Simulation summary

r²SCAN run on strontium stannate (space group Cmcm, orthorhombic) finished: volume = 13 Å³/atom [measured: SrSnO3 (Pnma): volume 13.13 Å³/atom (diffraction)]
rVV10 run on phosphorus (space group P-3m1, trigonal) finished: volume = 22 Å³/atom [measured: P (Cmce): volume 19.03 Å³/atom (293 K, diffraction)]
MACE-MPA-0 (machine-learned potential) run on V4Nb (space group R-3m, rhombohedral) finished: volume = 14 Å³/atom
rev-vdW-DF2 run on ZrTaSnS6 (space group Cm, monoclinic), (001) in-plane biaxial strain of -0.5% finished: volume = 22 Å³/atom
r2SCAN+D4 run on RbNaSe (space group P4/nmm, tetragonal) finished: volume = 31 Å³/atom
MACE-MPA-0 (machine-learned potential) run on La2Ti2SiO9 (space group C2/m) finished: volume = 13 Å³/atom [measured: volume 12.42 Å³/atom (diffraction)]
PBEsol run on indium vanadate-I finished: volume = 14 Å³/atom [measured: InVO4 (Cmcm): volume 13.53 Å³/atom (diffraction)]
r²SCAN run on Rb2Ba2NpO6 (space group C2/m, monoclinic) finished: volume = 22 Å³/atom
r²SCAN run on SrPd2InSn (space group P4/nmm, tetragonal) finished: volume = 23 Å³/atom
GFN1-xTB (tight binding) run on Ga7N2P2As3 (space group Cm, monoclinic) finished: volume = 20 Å³/atom
TM run on Rb2Sn2AsBi (space group P3m1, trigonal) finished: volume = 36 Å³/atom
r²SCAN run on Ti2SnS4 (space group C2/m, monoclinic) finished: volume = 21 Å³/atom
r2SCAN+rVV10 run on Rb2PbCd2Se4 (space group C2/m, monoclinic) finished: volume = 31 Å³/atom
r²SCAN run on Cu6AgGa (space group P-6m2) finished: volume = 13 Å³/atom
HSE06 run on Zn8AlGa (space group C2/m) (remark: doubtful: it relaxed to a cell whose proportions differ from the given one's by over 8%) finished: volume = 16 Å³/atom
HSE06 run on Rb2Al2SeS3 (space group P1, triclinic) finished: volume = 30 Å³/atom